First-principles data

[DFT-r2SCAN] ScMgPdAu (F-43m, no. 216): colour CIELAB (L*) = 76, colour CIELAB (a*) = 11, colour CIELAB (b*) = 12, colour CIELAB (C*) = 16
[DFT-r2SCAN] CoNi7Si8 (P-1), (010) surface, no spin: work function = 4.69 eV
[DFT-r2SCAN] Ca2MgAsP (Cmc21, no. 36): electron Frohlich coupling = 0.930, electron polaron binding = 32 meV, electron polaron mass = 0.48 m_e, hole Frohlich coupling = 1.53, hole polaron binding = 54 meV, hole polaron mass = 1.8 m_e
[DFT-r2SCAN] Y6MoO12 (R-3): Frohlich coupling (hole) = 5.0, Frohlich coupling (electron) = 8.3
[HSE06 + spin-orbit coupling] ZnInGaTe2Se2 (C2, no. 5), p-type transport: highest power factor over relaxation time (with a coefficient of at least 100 microvolt per K, 300 K) = 3.6 ×10¹⁰ W/(m K² s), highest power factor over relaxation time (with a coefficient of at least 100 microvolt per K, 600 K) = 22 ×10¹⁰ W/(m K² s)
[DFT-HSE06] Sr2AlNbO6 (Fm-3m), +2.4% uniaxial strain along [111]: lattice constant a = 7.807 Å, density = 5.463 g/cm³, mean distance to the nearest neighbour = 2.092 Å, shortest distance from Sr to its first shell of neighbours = 2.733 Å, longest distance from Sr to its first shell of neighbours = 2.801 Å, mean transverse strain = -0.501 %; vs lab value: unstrained Sr2AlNbO6 (Fm-3m): a = 7.786 Å (experimental cell edge)
[DFT (LDA)] LiRuBr6 (R-3, no. 148) (remark: not the ground state): density of states within about 0.2 eV of the Fermi level = 1.012 states/eV per atom, spin polarisation near the Fermi level = -3.95 %, largest spin moment on one atom = 0.694 μB
[DFT-r2SCAN] Sc3Mg2Zr (P4/mmm, no. 123): resistivity times mean free path along worst axis = 38.6 ×10⁻¹⁶ Ω m²
[r²SCAN+rVV10] YbBr2 (Pnnm, no. 58): electrons per atom (filled shells, Yb 5d) = 1.0, band centre from the valence band top (filled shells, Yb 5d) = -5.69 eV, electrons per atom (filled shells, Yb 4f) = 14, band centre from the valence band top (filled shells, Yb 4f) = -0.11 eV, electrons per atom (filled shells, Br 4p) = 5.3, band centre from the valence band top (filled shells, Br 4p) = -5.40 eV
[DFT-r2SCAN] CuInZrSeS2 (Cmcm, no. 63): energy above hull = 82 meV/atom, cohesive energy = 4.45 eV/atom, density = 5.11 g/cm³
[r²SCAN+rVV10 with HSE06 band edges] 1T-PtS2, Cl_S defect: transition level above valence band (+1/0) = 0.69 eV, transition level below conduction band (+1/0) = 0.54 eV
[DFT-PBEsol] La6PtZn5 (C2/m, no. 12), Pt_Zn (q = 0) defect (next to 8 La), cell size N_atoms = 36: density of states within about 0.4 eV of the Fermi level = 0.833 states/eV per atom